Within PET-OMATPES (a learned potential that was trained on r2SCAN), at its own relaxed structure and not DFT's, cotunnite-type barium hydride is found to have a formation energy of -0.68 eV/atom. In the lab, it shows a formation enthalpy of -178.7 kJ/mol, or -0.6174 eV/atom (298 K, standard enthalpy quoted from the National Bureau of Standards tables).

FeNiAl2 (Fm-3m) was studied in r2SCAN with spin–orbit coupling, where its magnetic anisotropy constant equals -0.068 MJ/m³ and its magnetic anisotropy energy equals -0.020 meV per magnetic atom.

P42/mnm MgF2(100) on Fm-3m NaF(100) was studied in r2SCAN+rVV10, where its work of separation equals 0.266 J/m², its shortest distance across equals 2.03 Å and its interface dipole equals 1.80 eV.

Within DFT (r2SCAN), CaCuScSeS2 (Cmcm) (remark: elastically unstable) is found to have an elastic constant (C11) of 156 GPa, an elastic constant (C12) of 40.0 GPa, an elastic constant (C13) of 24.6 GPa, an elastic constant (C22) of 98.6 GPa, an elastic constant (C23) of 26.2 GPa and an elastic constant (C33) of 107 GPa.